Calculated properties

Pb$_3$Ga$_3$SbSi$_2$O$_{14}$ (#150); DFT-r2SCAN; d$_{NN}$(Si–O) 1.60 Å; d$_{NN}$(Ga–O) 1.84 Å; d$_{NN}$(Sb–O) 1.98 Å; d$_{NN}$(Pb–O) 2.50 Å
CrPd2Ag (P4/mmm); DFT-r2SCAN; average Bader charge of Cr 0.94 e; average Bader charge of Pd -0.43 e; average Bader charge of Ag -0.08 e
SrAg$_3$F$_{12}$ (#167); DFT-r2SCAN; DOS(E$_F$) 0.57 per eV per atom
TlMn$_2$Br$_6$ (#162); r²SCAN+U+rVV10; barycentre of the filled part of the Br 4p band referenced to the valence band edge E$_v$ -2.29 eV
ZnFeP2O7 (P-1); r²SCAN+U; ΔE$_{hull}$ 6 meV atom⁻¹; density ρ 4.02 g/cc
Zn3GaRhO6 (R3m); DFT-r2SCAN; electron Fröhlich parameter α$_e$ 0.895; binding energy of the electron polaron 55 meV; e⁻ polaron eff. mass 0.40 m₀; average energy of the polar longitudinal-optic modes 61 meV
Na4Li5(BO3)3 (C2/c); DFT-r2SCAN; electron effective mass along the b axis 0.58 m₀; effective mass of electrons at an angle of 32° to the normal of the (100) plane 0.60 m₀; electron mass 32° off the c-axis 0.66 m₀
Ca$_2$Pd$_2$Zn (#12); optPBE-vdW; theoretical bandgap 0.00 eV
Mg2TaAlB8 (P6/mmm); DFT-HSE06; formation energy from the elements -0.34 eV atom⁻¹
Rh$_5$Al (#65); DFT-r2SCAN; Rh-4d N(E$_F$) per eV per Rh atom 1.18; Al-3p N(E$_F$) per eV per Al atom 0.14
I4/mmm Rb2CaH4(001) on Pnma Sr2Sn(001); r²SCAN+rVV10 with HSE06 band edges; valence band lineup (film measured from the substrate) -3.09 eV; conduction band lineup (film measured from the substrate) 0.813 eV
ZnAl$_4$S$_7$ (#31), 600 K; r²SCAN+rVV10; third-order anharmonic force in classically sampled thermal configurations as a percent of the harmonic force 25; 4ph percentage of the scattering rate of heat-carrying modes 24; percentage of κ$_{lat}$ carried by phonon coherences 20
Ba$_3$SrO$_4$ (#221); DFT-PBEsol; ω$_{max}$(Γ) of the simulation cell 219.3 cm⁻¹
YIrO$_5$ (#15); DFT-r2SCAN; number of 4d electrons per yttrium atom in filled states 1.1; centre of gravity of the occupied Y 4d states with respect to the Fermi energy -3.21 eV; number of 5d electrons per iridium atom in filled states 5.8; centre of gravity of the occupied Ir 5d states with respect to the Fermi energy -5.78 eV; number of 2p electrons per oxygen atom in filled states 4.8; centre of gravity of the occupied O 2p states with respect to the Fermi energy -3.15 eV
Zn$_4$NiAgGa$_2$ (#123); DFT-PBEsol; average volume per atom 14.6 Å^3/atom
Fe$_2$Al$_3$ (#139); DFT-r2SCAN; rigidity modulus 101 GPa; elastic modulus (E) 239 GPa
orthorhombic CuGeO3 (Pmma); DFT-HSE06; theoretical bandgap 3.87 eV [experiment: band gap = 3.5 eV (orthorhombic chain germanate, optical absorption)]
PaNCl (Pmmn); r²SCAN+rVV10; Pa-site μ$_{spin}$ magnitude (incl. SOC) 0.60 Bohr magnetons; total spin moment (SOC included) 0.93 μB per formula unit
NiBSe$_3$ (#12); r²SCAN+rVV10; ΔE$_{hull}$ 27 meV atom⁻¹; cohesive energy 4.14 eV atom⁻¹; density ρ 5.65 g/cc
SrLa$_2$YS$_4$ (#10); DFT-r2SCAN (remark: metallic, and in good metals electrons carry most of the heat); Pugh ratio (K/G) 1.74; longitudinal wave velocity 5.31 km s⁻¹; transverse elastic wave velocity v$_t$ 3.03 km s⁻¹; average speed of sound 3.37 km s⁻¹; Debye temperature θ$_D$ 345 K; κ$_L$,min 0.75 W/m·K
CdZrWO$_6$ (#102); DFT-r2SCAN; average atomic basin volume of cadmium from Bader analysis 14.0 Å³; average atomic basin volume of zirconium from Bader analysis 10.2 Å³; average atomic basin volume of tungsten from Bader analysis 8.6 Å³; average atomic basin volume of oxygen from Bader analysis 13.5 Å³
La2SF4 (R-3m); DFT-r2SCAN; ΔE$_{hull}$ 0.0 meV atom⁻¹; cohesive energy 6.11 eV atom⁻¹; density ρ 5.65 g/cc
HgMo$_7$Si$_{14}$N$_{28}$ (#174); the study of doping limits (r²SCAN+rVV10, against HSE06's band edges); E$_{CBM}$ − E$_{pin}$ for n-type doping -0.97 eV; p-type Fermi-level pinning energy above the valence-band maximum -1.34 eV; larger of the doping-limit offsets E$_C$ − E$_{lim}$(n) and E$_{lim}$(p) − E$_V$ -0.97 eV
ZrPdAu (I4mm); DFT-r2SCAN; rigidity modulus 61.4 GPa; elastic modulus (E) 164 GPa; lateral contraction ratio ν 0.34; density ρ 12.2 g/cc; bulk modulus 165 GPa; A$_U$ 1.3